- SrCrTi(PO4)3 in R3c: r²SCAN+U (remark: has imaginary modes) most imaginary phonon frequency -47 cm-1, phonon cutoff frequency 1240 cm-1, highest longitudinal-optic mode frequency at the Brillouin zone centre 1240 cm-1
- CaMg11Zn in C2/m: r²SCAN volume-specific absorption cross-section σ_abs/V of a small sphere in H₂O (400–700 nm) 8.2 μm²/μm³, volume-specific absorption cross-section σ_abs/V of a small sphere in H₂O (700–1350 nm) 2.1 μm²/μm³
- NbV5Fe6 in Cmmm: r²SCAN average Bader volume of Nb 14.4 Å³, average Bader volume of V 10.8 Å³, average Bader volume of Fe 14.7 Å³
- Ac2HfN2S2 in I4/mmm, [001] axis strained uniaxially by +3%: HSE volume per atom 20.4 Å³/atom
- Fe3Ni in P4/mmm: r²SCAN L* value 79, CIE 1976 a* coordinate -1, yellowness (b*) 1, CIELAB chroma 1
- RhSbS4 in C2/m, for T = 600 K: r²SCAN+rVV10 lattice thermal conductivity (κ_l) along [100] 1.8 W/mK, κ_lat (b axis) 19 W/mK, κ_lat (c axis) 17 W/mK
- BaCo(PO4)F in P212121: r²SCAN+U+rVV10 density 4.96 g/cc, ΔE vs. competing phases -14 meV atom⁻¹
- LaMgAuP2 in P3m1: r²SCAN m_h* (ab plane) 0.31 m_e, c-axis hole effective mass 0.70 m_e
- ZrTaAlC in Cm: r²SCAN density 8.251 g/cc, mean nearest-neighbor separation 2.379 Å, cell parameter a 5.510 Å, lattice parameter b 9.526 Å, unit cell dimension c 7.389 Å, interaxial angle β in the conventional cell 104.3 degrees
- ScNiIrZn in Pmmm: r²SCAN width of the photon-energy range with hyperbolic dispersion 0.00 eV, average interband dielectric loss factor ε″ over the 800–2500 nm band 41
- RbBC7 in Ama2, (100) face: r²SCAN+rVV10 surface formation energy 0.46 J/m^2
- CrTa2O6 in P21/c: r²SCAN+U Cr 3d PDOS per atom integrated over occupied states 4.3, occupied Cr 3d band center relative to the valence band maximum -2.65 eV, Ta 5d PDOS per atom integrated over occupied states 2.3, occupied Ta 5d band center relative to the valence band maximum -7.06 eV, O 2p PDOS per atom integrated over occupied states 4.9, occupied O 2p band center relative to the valence band maximum -5.82 eV
- TaNb2N3 in Amm2: HSE volume per atom 10.7 Å³/atom
- Al4As2O9 in Pbam, negative charge carriers (e⁻): HSE06 + SOC thermopower at room temperature for a doping level of 1e+18 cm⁻³ -468 μV/K, thermopower at room temperature for a doping level of 1e+19 cm⁻³ -274 μV/K, thermopower at room temperature for a doping level of 1e+20 cm⁻³ -106 μV/K, thermopower at room temperature for a doping level of 1e+21 cm⁻³ -27 μV/K
- NiNF in P-3m1: GW (G0W0 from r²SCAN) abs(E_VBM↑ − E_VBM↓) 0.14 eV, quasiparticle weight at the valence band maximum 0.66, Z factor at the conduction band edge 0.71
- Ti3NbPd2 in P4/mmm: r²SCAN Ti 3d PDOS per atom integrated over occupied states 2.8, occupied Ti 3d band centre relative to E_F -1.73 eV, Nb 4d PDOS per atom integrated over occupied states 4.5, occupied Nb 4d band centre relative to E_F -1.56 eV, Pd 4d PDOS per atom integrated over occupied states 9.2, occupied Pd 4d band centre relative to E_F -4.06 eV
- Na3TeF in Pm-3m: r²SCAN + SOC r2SCAN band gap with spin-orbit coupling 2.99 eV
- C4H2KN5O6 in P21/c: r²SCAN+rVV10 electric field gradient V_zz at K -1.64 ×10²¹ V/m², K quadrupolar asymmetry parameter η_Q 0.84, magnitude of e²qQ/h at the K site 2.39 MHz, maximum potassium nuclear quadrupole resonance (NQR) frequency 1.33 MHz
- rock-salt lead selenide in Fm-3m, biaxial ε_∥ = -1.2%, (110) plane: HSE theoretical lowest direct band-gap energy E_dir 0.716 eV, energy difference ΔE with respect to the unstrained lattice 2.644 meV atom⁻¹, average in-plane stress (tensile positive) -1.221 GPa; vs experiment: unstrained PbSe (rocksalt, Fm-3m): smallest direct gap 0.29 eV (300 K, direct)
- Y2Co in C2/m: r²SCAN ΔH_f -0.05 eV atom⁻¹
- ScIrSn2 in Cmcm: r²SCAN DOS at the Fermi level 0.39 per eV per atom
- Ga2NSb in Pmc21, under an applied pressure of 8 GPa: HSE theoretical band gap 0.00 eV
- Ba2ZnO3 in C2/c, self-trapped hole polaron: r²SCAN self-trapping energy 0.38 eV, height of the level above the top of the valence band 0.93 eV, distortion energy E_dist 0.55 eV
- ScOF in P41212: r²SCAN volume per atom 12.6 Å³/atom; vs experiment: ScOF (P21/c): volume 11.46 Å³/atom (diffraction)
- gallium antimonate (GaSbO4) in C2/m: r²SCAN conduction-band effective mass 0.25 m_e
- Rb6I2BrCl3 in C2/m: r²SCAN+rVV10 Rb–Cl nearest-neighbor distance 3.28 Å, Rb–Br nearest-neighbor distance 3.47 Å, Rb–I nearest-neighbor distance 3.56 Å
- TiVS3 in R-3: HSE theoretical band gap 1.02 eV
- a-La2O3, Sn at the La position, arithmetic mean over sites: HSE (remark: this method missed its lab check; a learned potential made the glass) vertical CTL (0 → +1) vs. VBM 1.45 eV, unrelaxed charge transition level, energy below E_CBM, 0 → +1 in the 0 geometry 3.31 eV, vertical CTL (0 → -1) vs. VBM 3.81 eV, unrelaxed charge transition level, energy below E_CBM, 0 → -1 in the 0 geometry 0.94 eV, vertical CTL (-1 → 0) vs. VBM 0.62 eV, unrelaxed charge transition level, energy below E_CBM, -1 → 0 in the -1 geometry 4.14 eV
- Li2InAlTe4 in I-4: r²SCAN+rVV10 K_0 30 GPa
- Sc4AlGa3 in Cm: r²SCAN (remark: doubtful: the cell and its end members may not have kept one structure) ScGa–ScAl mixing energy (Cmcm endmembers as reference) 20.66 meV atom⁻¹
- PdSiGe2P2 in P1: r²SCAN ΔH_f -0.21 eV atom⁻¹
- K2ThIrO6 in Fm-3m: HSE theoretical smallest valence-to-conduction band separation at the same k-point 1.56 eV